First-principles data

| Crystal | Symmetry | System | Functional | Remark | Result | observed |
|---|---|---|---|---|---|---|
| FePtMn2Co2Ni2 | Amm2 | 1/1 superlattice | SevenNet-0 (machine-learned potential) | - | arithmetic mean of the Voigt and Reuss shear moduli 55.87 GPa; VRH Young's modulus 144.1 GPa; highest zone-center phonon frequency of the computed cell 247.5 cm⁻¹; Poisson's ratio ν_H in the Hill approximation 0.290; aggregate compressional wave velocity V_P 4.211 km s⁻¹; S-wave velocity of the polycrystalline material 2.291 km s⁻¹ | - |
| Nb4SiC2P | P-6m2 | - | SCAN | - | D(E) averaged from about 0.2 eV below to about 0.2 eV above E_F 0.325 states/eV per atom | - |
| vulcanite copper monotelluride | Pmmn | +3% (001) biaxial strain | r²SCAN+D3(BJ) | - | average volume per atom 23 A^3/atom | unstrained CuTe (Pmmn): volume = 22.45 Å³/atom (diffraction) |
| Sr2MgIr4Sb3 | P-4m2 | - | r²SCAN | - | electric field gradient V_zz at Sr 2.66 ×10²¹ V/m²; electric field gradient asymmetry η at the strontium nucleus 0.22; magnitude of C_Q(Sr) 19.6 MHz; highest Sr NQR frequency 3.26 MHz; electric field gradient V_zz at Mg 0.25 ×10²¹ V/m²; electric field gradient asymmetry η at the magnesium nucleus 0.00 | - |
| hexagonal InN(0001)A with a trigonal MgCl2(0001) overlayer | - | - | r²SCAN+rVV10 | - | ideal work of separation (W_sep) 0.07 J m⁻²; shortest interfacial contact distance 2.08 Å | - |
| BaLaThCu3Bi4 | Cc | temperature: 300, bands: hse06, carriers: holes, doping: 19 | AMSET without the carriers' screening of phonons (r²SCAN's bands fitted to HSE06's, with spin-orbit coupling) | - | hole mobility at 300 K (AMSET) 176 cm²/(V s); hole mobility μ_h at 300 K along the second-highest-mobility axis (AMSET) 165 cm²/(V s); Fröhlich scattering fraction for holes in the impurity-free crystal at 300 K 97 %; hole POP scattering rate at 300 K (undoped crystal) 15.3 per ps; μ_h (p = 10¹⁹ cm⁻³, 300 K, AMSET) 127 cm²/(V s); p-type conductivity at p = 10¹⁹ cm⁻³ and 300 K (AMSET) 203 S/cm | - |
| ordered Mo0.75W0.25O3 | Cm | +2% (001) biaxial strain | HSE06 | - | computed electronic band gap 3.3 eV | - |
| LiKMoO4 | I-4 | - | r²SCAN | doubtful | directional harmonic mean hole mass ⟨1/m_h*⟩⁻¹ 5.483 m0 | - |
| tetragonal Ga2AsP(100) [zincblende (110)] with a cubic Si(110) overlayer | - | - | r²SCAN+rVV10 | - | ideal work of adhesion 2.68 J m⁻²; shortest interfacial contact distance 2.29 Å; potential step due to the interface dipole 0.18 eV | - |
| Cs5AgAs2 | R-3m | - | HSE06 | - | m_e* 0.21 m0 | - |
| Sr4PdO6 | R-3c | - | r²SCAN | - | electron Fröhlich coupling constant 4.35; polaron binding energy E_pol (electron) 226 meV; hole Fröhlich coupling constant 3.47; hole polaron binding energy 176 meV; m* (hole polaron) 3.8 m0 | - |
| Ir3Ni | R-3m | - | PBEsol+DMFT | - | largest local d moment surviving at long times in the paramagnet 0.162 μB; max. instantaneous d moment 1.041 μB; quasiparticle mass enhancement 1/Z 1.229 | - |
| tetragonal germanium dioxide | - | N–vacancy defect pair (N_O–V_O) | HSE06 | - | pairing energy (Fermi energy at mid-gap, positive if bound) 1.06 eV; pairing energy (Fermi energy at the conduction band edge, positive if bound) 0.38 eV; pairing energy (neutral defects, positive if bound) 0.95 eV | - |
| ScGaAlN3 | P3m1 | -0.75% (0001) biaxial strain | PBEsol on HSE06 bands + spin-orbit coupling | - | electron mobility (directional average, 300 K) 239.5 cm²/(V s); electron mobility (strain-plane average, 300 K) 246.0 cm²/(V s); out-of-plane electron mobility at 300 K under in-plane strain 226.5 cm²/(V s); μ_h (300 K, directional average) 104.6 cm²/(V s); ⟨μ_h⟩ in the strained plane (300 K) 38.94 cm²/(V s); 300 K hole mobility in the direction normal to the strained plane 235.9 cm²/(V s) | - |
| Li2SiS3 | Cmc2_1 | pressurized to 2 GPa | WC | - | computed E_g (direct) 3.068 eV | - |
| KHgI3·H2O | Pna2_1 | - | r²SCAN+rVV10 shifted to the HSE06 gap | - | long-wavelength refractive index 2.04; optical dielectric constant 4.16; real part of the complex refractive index at 589 nm 2.17; birefringence Δn at long wavelengths 0.124; Δn at 589 nm 0.139; threshold energy for direct absorption of 1 per micrometer 2.70 eV | - |
| W3MoS3Se5 | P3m1 | at 4.5 GPa | HSE06+D3(BJ) | - | lowest optical phonon frequency at Γ (imaginary shown as negative) 29.86 cm⁻¹ | - |
| SrCuSbOSe2 | P21/m | holes | HSE06 + spin-orbit coupling | - | Seebeck coefficient α for a doping density of 1e+18/cm³ at 900 K 767 μV K⁻¹; Seebeck coefficient α for a doping density of 1e+19/cm³ at 900 K 568 μV K⁻¹; Seebeck coefficient α for a doping density of 1e+20/cm³ at 900 K 370 μV K⁻¹; Seebeck coefficient α for a doping density of 1e+21/cm³ at 900 K 175 μV K⁻¹ | - |
| V2CrSi | P42/mmc | - | r²SCAN | - | plasma frequency ω_p 2.29 eV; rms electron group velocity at E_F 2.25 ×10⁵ m/s; ρ_0λ product 22.7 ×10⁻¹⁶ Ω m²; smallest principal plasma frequency 2.15 eV; highest plasma frequency ω_p in any direction 2.54 eV; figure of merit ρλ along the optimal transport axis 19.1 ×10⁻¹⁶ Ω m² | - |
| bcc W(100) on a monoclinic InTaO4(010) substrate | - | - | r²SCAN+rVV10 with HSE06 band edges | this method failed a lab check: a barrier's change between two metals on one substrate | Schottky barrier height for electrons 0.94 eV; Schottky barrier height for holes 4.42 eV | - |
| strontium hexafluorosilicate | Fm-3m | - | HSE06 | - | computed minimum direct band gap 9.31 eV; computed fundamental gap including spin–orbit effects 9.30 eV | - |
| orthorhombic silicon diselenide | - | As-on-Si substitution (As_Si) | r²SCAN+rVV10 with HSE06 band edges | - | (+/0) defect level above the top of the valence band 0.70 eV; (+/0) defect level below the bottom of the conduction band 1.92 eV; (0/-) defect level above the top of the valence band 1.47 eV; (0/-) defect level below the bottom of the conduction band 1.15 eV | - |
| Na2H3IO6 | R3 | - | HSE06 | - | computed electronic band gap 4.7 eV | - |
| YSc2AlO | P4/mmm | - | r²SCAN | - | density of states at the Fermi energy 0.74 per eV per atom | - |
| Rh3Pd2Ga3 | Immm | - | r²SCAN | - | absorption cross section per unit volume of a small sphere in water from 400 to 700 nm 19 μm²/μm³; absorption cross section per unit volume of a small sphere in water from 700 to 1350 nm 4.9 μm²/μm³ | - |
| Hg3ZnSe3Te | Pm | - | PBEsol | without LO-TO splitting | highest-frequency Γ mode without LO–TO splitting 211 cm⁻¹ | - |
| Ra3Nb2VO9 | P-3m1 | - | r²SCAN+U | - | maximum local spin magnetic moment μ_spin within a sphere 2.12 μB | - |
| Ba2HOBr | P3m1 | - | r²SCAN+rVV10 | - | Pugh's ductility index (B/G) 2.17; longitudinal sound velocity 3.63 km s⁻¹; shear-wave speed c_s 1.94 km s⁻¹; mean acoustic wave velocity 2.17 km s⁻¹; Θ_D 218 K; minimum lattice thermal conductivity κ_min 0.48 W/m-K | - |
| Sc4LaZn | Pmma | - | PET-OMAD-S (machine-learned potential) | without LO-TO splitting | highest-frequency Γ mode without LO–TO splitting 242 cm⁻¹ | - |
| MgFeAlO4 | P4122 | - | r²SCAN+U | - | C11 331 GPa; C12 81.3 GPa; C13 150 GPa; C33 254 GPa; C44 126 GPa; C66 56.4 GPa | - |
| PTe | I4/mmm | - | PET-OMat-S (machine-learned potential) | - | lowest optical phonon frequency at Γ (imaginary shown as negative) 80.64 cm⁻¹ | - |
| TiGe3N4O2 | P1 | - | r²SCAN+D3(BJ) | doubtful | directional harmonic mean hole mass ⟨1/m_h*⟩⁻¹ 4.582 m0 | - |